Simulation summary

triclinic C6H10Br2HgN2S4 (space group P-1, triclinic) by r2SCAN+rVV10 → energy separation between the two highest valence bands 0.00 eV
NaCu2UBr8 (space group P-1) by r2SCAN+U shifted to the HSE06 gap → calculated E_onset − Eg 0.01 eV, E_onset (direct absorption, α = 10/μm) 1.55 eV, optical absorption coefficient for vertical transitions at a wavelength of 589 nm 6.1 per μm, η_max of an ideal 0.5 μm thick solar cell (direct transitions only) 31.9 %
tetragonal TiNbMn (space group I4mm, tetragonal) by r2SCAN meta-GGA → magnitude of the Nb quadrupole coupling constant 2.52 MHz, highest zero-field quadrupole resonance frequency of the Nb nuclei 0.420 MHz, Vzz(Mn) -0.46 ×10²¹ V/m², Mn-site field-gradient asymmetry parameter 0.00, magnitude of the Mn quadrupole coupling constant 3.70 MHz, highest zero-field quadrupole resonance frequency of the Mn nuclei 1.11 MHz
rhombohedral Ag3AsSe3 (space group R3c, rhombohedral) by r2SCAN meta-GGA → Vzz(Se) 28.8 ×10²¹ V/m², Se-site field-gradient asymmetry parameter 0.21
monoclinic La3Mg2Ga4 (space group C2/m, monoclinic) by r2SCAN meta-GGA → enthalpy of formation -0.57 eV per atom
monoclinic LiEuGdSe3 (space group C2/m, monoclinic) by HSE06 hybrid DFT → calculated bandgap 0.94 eV
Mg3Ag4Zn2 (space group C2/m) by r2SCAN meta-GGA → ħω_p (intraband, unscreened) 7.98 eV, minimum unscreened plasma energy over polarizations 7.36 eV, lowest plasmon frequency 7.94 eV, Q_LSP (−ε′/ε″) at 633 nm 0.50, solar absorptance at zero transmittance 22 %, daylight transmittance of a 10 nm film 30 %
triclinic Sr6MnIn(BO3)6 (space group P-1, triclinic) by r2SCAN+U → shear modulus of elasticity 48.5 GPa, E-modulus 124 GPa, negative ratio of transverse to axial strain 0.28, crystallographic density Dx 4.51 g cm⁻³, bulk modulus B 91.7 GPa, universal anisotropy index (5G_V/GR + KV/KR − 6) 0.39
SnW2O8 (space group P2/c) by r2SCAN meta-GGA → highest polar longitudinal optical phonon frequency 977 cm-1
BaY2NiO5 (space group Immm) by r2SCAN+U → average volume per atom 13.7 Å^3/atom; vs lab value: volume = 13.63 Å³/atom (diffraction)
orthorhombic YFeO3 (space group Pnma) by BLYP → low-frequency dielectric constant 68.0
hexagonal Zr4BiSbAs2 (space group P-6m2, hexagonal) by r2SCAN meta-GGA → calculated bandgap 0.00 eV
tetragonal Cu2CdMnS4 (space group I-42m, tetragonal) by r2SCAN meta-GGA → enthalpy of formation -0.59 eV per atom
LuSBr (space group Pmmn) by HSE06 hybrid DFT → calculated bandgap 3.80 eV
VSiO(PO4)2 (space group P4/ncc) by r2SCAN+U → me* (DOS) 13 m₀, effective conduction band density of states (300 K) 1.2e+21 cm⁻³, splitting between the lowest CB and the next like-spin CB 0.00 eV, mdh* 21 m₀, valence band effective density of states Nv at 300 K 2.5e+21 cm⁻³, energy separation to the next valence band of the same spin 0.00 eV
rhombohedral BiNi4O8 (space group R-3m, rhombohedral) by r2SCAN+DMFT at 600 K → share of the density of states projected onto magnetic ions at the poorer gap edge in dynamical mean-field theory (0 if there is no gap or a wide band sets it) 0.00 %